{"compound": "Pd₂CuZn₃", "space_group": "P-3m1, No. 164", "method": "r2SCAN meta-GGA", "DOS at EF [per eV per atom]": 0.29}
{"compound": "Mg₃Au₄Ga₄", "space_group": "Immm, No. 71", "method": "r2SCAN meta-GGA", "hyperbolic bandwidth [eV]": 0.00, "⟨ε2^inter⟩ (800–2500 nm)": 49}
{"compound": "Ni₉Rh₂Cu", "space_group": "P4/mmm, No. 123", "method": "r2SCAN meta-GGA", "average Bader charge of Ni [e]": 0.07, "average Bader charge of Rh [e]": -0.31, "average Bader charge of Cu [e]": 0.02}
{"compound": "YGaSn", "space_group": "I4₁md, No. 109", "method": "r2SCAN meta-GGA", "enthalpy of formation [eV atom⁻¹]": -0.52}
{"compound": "AuZn₆Ga₁₂", "space_group": "R-3, No. 148", "method": "r2SCAN meta-GGA", "EFG tensor eigenvalue Vzz for Zn [×10²¹ V/m²]": 3.48, "(Vxx − Vyy)/Vzz at the Zn site": 0.64, "modulus of the zinc nuclear quadrupole coupling e²Qq/h [MHz]": 10.3, "highest Zn NQR frequency [MHz]": 2.88}
{"compound": "InB₃Sb₂As₂", "space_group": "Amm2, No. 38", "system": "-4.5% (001) biaxial strain", "method": "HSE06 hybrid DFT", "calculated energy gap [eV]": 0.00}
{"compound": "RhPt6Cu5", "space_group": "Immm", "method": "r2SCAN meta-GGA", "ratio of absorption cross-section to particle volume for a small sphere suspended in water at wavelengths of 400 to 700 nm [μm²/μm³]": 15, "ratio of absorption cross-section to particle volume for a small sphere suspended in water at wavelengths of 700 to 1350 nm [μm²/μm³]": 2.5}
{"compound": "LaPdCuAs₂", "space_group": "I-4m2, No. 119", "method": "r2SCAN meta-GGA", "interband imaginary permittivity ε″ at 0.5 eV": 50, "interband imaginary permittivity ε″ at 0.75 eV": 39, "interband imaginary permittivity ε″ at 1 eV": 35, "interband imaginary permittivity ε″ at 1.25 eV": 21, "interband imaginary permittivity ε″ at 1.5 eV": 13, "interband imaginary permittivity ε″ at 2 eV": 14}
{"compound": "AlSiP₃", "space_group": "Pnma, No. 62", "method": "HSE06 with spin–orbit coupling", "undoped electrical conductivity over relaxation time along the a axis at 600 K [×10¹⁸ per Ω m s]": 0.0020, "undoped electrical conductivity over relaxation time along the a axis at 900 K [×10¹⁸ per Ω m s]": 0.059, "undoped electrical conductivity over relaxation time along the b axis at 600 K [×10¹⁸ per Ω m s]": 0.00069, "undoped electrical conductivity over relaxation time along the b axis at 900 K [×10¹⁸ per Ω m s]": 0.020, "intrinsic electrical conductivity in the c direction divided by the relaxation time at 600 K [×10¹⁸ per Ω m s]": 0.0016, "intrinsic electrical conductivity in the c direction divided by the relaxation time at 900 K [×10¹⁸ per Ω m s]": 0.047}
{"compound": "Li₂LaAlO₄", "space_group": "I-42m, No. 121", "system": "+0.8% (110) biaxial strain", "method": "DFT (PBEsol)", "remark": "without LO-TO splitting", "ω_max(Γ) [cm^-1]": 675}
{"compound": "Sr₃LaCr₂Mo₂O₁₂", "space_group": "Pm, No. 6", "method": "r2SCAN+U", "effective mass of electrons at an angle of 9° to [101] [mₑ]": 0.74, "electron m* (∥ b) [mₑ]": 0.81, "effective mass of electrons at an angle of 9° to [10−1] [mₑ]": 1.1}
{"compound": "Sr₃In₂Sn", "space_group": "Cmmm, No. 65", "method": "r2SCAN meta-GGA", "shear modulus [GPa]": 17.8, "Young's modulus of elasticity [GPa]": 45.0, "Poisson ratio": 0.27, "crystal density [g/cm³]": 5.08, "hydrostatic bulk modulus [GPa]": 31.7}
{"compound": "K₂U₂MoO₁₀", "space_group": "P2₁/c, No. 14", "method": "r2SCAN meta-GGA", "enthalpy of formation [eV atom⁻¹]": -2.84}
{"compound": "CuAuAl₂O₄", "space_group": "P-6m2, No. 187", "system": "conduction-band electrons", "method": "HSE06 with spin–orbit coupling", "maximum power factor divided by relaxation time at 300 K with a Seebeck coefficient magnitude of at least 100 μV/K [×10¹⁰ W/(m K² s)]": 4.6, "maximum power factor divided by relaxation time at 600 K with a Seebeck coefficient magnitude of at least 100 μV/K [×10¹⁰ W/(m K² s)]": 15}
{"compound": "IrAg₂CuAl₄", "space_group": "P3m1, No. 156", "method": "vdW-DF3-opt2", "enthalpy of formation [eV atom⁻¹]": -0.28}
{"compound": "L12 FePd₃", "space_group": "Pm-3m, No. 221", "measured": "saturation moment per atom 1.09 μB (experimental moment per formula unit)", "method": "r2SCAN meta-GGA", "magnetization M [μB/atom]": 1.11}
{"compound": "OsC₄O₄Cl₂", "space_group": "C2/c, No. 15", "method": "r2SCAN+rVV10", "shear modulus [GPa]": 7.1, "Young's modulus of elasticity [GPa]": 17.9, "Poisson ratio": 0.25, "crystal density [g/cm³]": 3.28, "hydrostatic bulk modulus [GPa]": 11.8, "universal elastic anisotropy (AU)": 0.85}
{"compound": "Ca₄MgS₅", "space_group": "Immm, No. 71", "method": "r2SCAN meta-GGA", "electron effective mass for density of states calculations [mₑ]": 1.1, "effective density of states for electrons at T = 300 K [cm⁻³]": 3e+19, "energy of the next conduction band above the lowest one [eV]": 0.03, "mh [mₑ]": 0.93, "mh* (DOS) [mₑ]": 1.2, "effective density of states for holes at T = 300 K [cm⁻³]": 3.4e+19}
{"compound": "Sb₂AsS₂", "space_group": "C2/m, No. 12", "system": "missing arsenic atom, defect formation energy minimized over growth conditions", "method": "r2SCAN+rVV10 with HSE06 band edges", "defect formation energy with EF halfway between the VBM and CBM [eV]": 1.31}
{"compound": "YSc₅P₆", "space_group": "C2/m, No. 12", "method": "r2SCAN meta-GGA", "C11 [GPa]": 185, "C12 [GPa]": 50.7, "C13 [GPa]": 62.2, "C22 [GPa]": 186, "C23 [GPa]": 62.7, "C33 [GPa]": 174}
{"compound": "HgAsP", "space_group": "C2, No. 5", "method": "HSE06 hybrid DFT", "bandgap calculated with spin–orbit coupling (SOC) [eV]": 0.00}
{"compound": "SrPr₂Sc₂O₇", "space_group": "I4/mmm, No. 139", "method": "r2SCAN meta-GGA", "atomic volume [A^3/atom]": 14.0}
{"compound": "Mg2SiO4", "space_group": "Fd-3m", "measured": "volume 9.36 Å³/atom (diffraction)", "method": "SevenNet-l3i5 (machine-learned potential)", "atomic volume [A^3/atom]": 9.7}
{"compound": "NiPd₂Zn₉", "space_group": "P-1, No. 2", "method": "r2SCAN meta-GGA", "atomic volume [A^3/atom]": 13.7}
{"compound": "SnSe (010) [Cmcm]/cubic CdS (100) stack", "method": "r2SCAN+rVV10", "interfacial work of separation [J m⁻²]": 0.50, "minimum distance across the interface d_min [Å]": 2.85, "interface dipole potential step ΔV [eV]": -0.50}
{"compound": "Sr₂PtSbN", "space_group": "P4/mmm, No. 123", "method": "r2SCAN+rVV10", "ρλ along the worst axis [×10⁻¹⁶ Ω m²]": 205}
{"compound": "Sc₄Co₂RuSn", "space_group": "R-3m, No. 166", "method": "r2SCAN meta-GGA", "number of electrons in occupied 5s states per Sn atom": 1.4, "EF-referenced center of mass of the occupied Sn 5s partial DOS [eV]": -7.99, "number of electrons in occupied 5p states per Sn atom": 3.4, "EF-referenced center of mass of the occupied Sn 5p partial DOS [eV]": -2.74}
{"compound": "Sc3Fe4Ge4", "space_group": "Immm", "method": "r2SCAN meta-GGA", "enthalpy of formation [eV atom⁻¹]": -0.49}
{"compound": "Fe2ZnSi", "space_group": "P4/mmm", "system": "+4.5% uniaxial strain along [001]", "method": "DFT (PBEsol)", "atomic volume [A^3/atom]": 11.1}
{"compound": "LaCo2As2", "space_group": "P4/nmm", "method": "r2SCAN meta-GGA", "unscreened Drude plasma energy [eV]": 3.64, "minimum unscreened ħω_p over polarizations [eV]": 2.16, "first (lowest) plasmon energy [eV]": 16.35, "percentage of solar radiation absorbed by an opaque slab [%]": 50, "visible transmittance T_vis at a film thickness of 10 nm [%]": 35, "hyperbolic bandwidth [eV]": 0.00}
{"compound": "SrAl", "space_group": "Cmcm, No. 63", "method": "r2SCAN meta-GGA", "Re εr at 633 nm wavelength": -1.6, "imaginary part of the dielectric constant at a wavelength of 633 nm": 12}
{"compound": "NiAlSi", "space_group": "Pnma, No. 62", "method": "r2SCAN meta-GGA", "atomic volume [A^3/atom]": 13.8}